{"compound": "Be2SeTe", "space_group": "I-42d", "system": "+2.25% biaxial strain in the (100) plane", "method": "DFT-PBEsol", "lowest optical phonon frequency at Γ (imaginary shown as negative) [cm-1]": 108.6, "direction-averaged optical dielectric constant": 6.926, "mean long-wavelength refractive index": 2.632}
{"compound": "Nb6MnFe", "space_group": "I4/mmm, No. 139", "method": "DFT-r2SCAN", "manganese electric field gradient (Vzz) [×10²¹ V/m²]": -2.57, "EFG asymmetry parameter η at the Mn site": 0.00, "modulus of the manganese nuclear quadrupole coupling e²Qq/h [MHz]": 20.5, "highest-frequency Mn NQR line [MHz]": 6.16, "iron electric field gradient (Vzz) [×10²¹ V/m²]": -3.40, "EFG asymmetry parameter η at the Fe site": 0.00}
{"compound": "Nb2VS6", "space_group": "C2/m", "method": "r²SCAN+rVV10", "volume dependence of the magnetic moment, ∂ln m/∂ln V": 1.22}
{"compound": "W2O2(PO4)(P2O7)", "space_group": "P-1, No. 2", "method": "r²SCAN+U", "fully spin-polarised energy range at the top of the valence band [eV]": 2.11, "spin splitting between the conduction band edges [eV]": 0.01}
{"compound": "orthorhombic CaTiO3", "space_group": "Pnma", "system": "La on Ca's site", "method": "r²SCAN with HSE06 band edges", "remark": "further charges may be stable; By its imaginary polar vibration the perfect crystal would distort at 0 K, and these numbers are for the undistorted form", "E(+/0) - E_VBM [eV]": 3.92, "E_CBM - E(+/0) [eV]": 0.00}
{"compound": "Mg2PtZn", "space_group": "Cmcm, No. 63", "method": "DFT-r2SCAN", "bare Drude plasma energy [eV]": 5.37, "minimum unscreened plasma energy over polarizations [eV]": 5.13, "localised surface plasmon Q factor (−ε1/ε2) for 633 nm light": 0.56, "opaque-surface solar absorptance α_sol [%]": 31, "T_vis of a 10 nm film [%]": 23, "average interband ε₂ between 800 and 2500 nm": 39}
{"compound": "alpha-lithium nitridoborate", "method": "r²SCAN+SOC", "r2SCAN-calculated gap including spin-orbit effects [eV]": 4.02}
{"compound": "Ac2Te2S", "space_group": "Cmc21", "method": "r²SCAN+rVV10", "ΔEf [eV/atom]": -2.12}
{"compound": "Cs3RbNp2Se6", "space_group": "C2/m, No. 12", "method": "r²SCAN+rVV10", "mean Bader charge on cesium atoms [e]": 0.78, "mean Bader charge on rubidium atoms [e]": 0.77, "mean Bader charge on neptunium atoms [e]": 1.92, "mean Bader charge on selenium atoms [e]": -1.16}
{"compound": "MgNb2O6", "space_group": "Pbcn", "system": "interstitial H", "method": "r²SCAN with HSE06 band edges", "E_ZPL (hole capture, initial charge 0) [eV]": 4.21, "reorganization energy for hole capture by the q = 0 defect [eV]": 0.67, "mean phonon energy Eph for capture of a hole by the 0 charge state [meV]": 84, "lower bound on the HR factor for hole capture at charge 0": 7.9, "crossing-point barrier for nonradiative multiphonon hole capture by the center in charge state 0 [eV]": 4.66, "emission maximum assuming radiative hole capture by a center of charge 0 [eV]": 3.54}
{"compound": "TaW3S5Te3", "space_group": "P3m1", "system": "-2.25% biaxial strain in the (0001) plane, other dimensions held", "method": "rMS-RPBEl", "average DOS within approximately ±0.4 eV of the Fermi level [states/eV per atom]": 0.252}
{"compound": "wurtz-stannite Ag2CdSiS4", "system": "substitutional Ge impurity at the Cd site (Ge_Cd), 1 in every 4 substituted", "method": "RS-DDH", "calculated widest band gap in the vicinity of the Fermi level [eV]": 2.539, "calculated HOMO-LUMO gap [eV]": 2.539, "experiment": "undoped Ag2CdSiS4 (Pmn21): band gap 2.56 eV (powder, diffuse reflectance)"}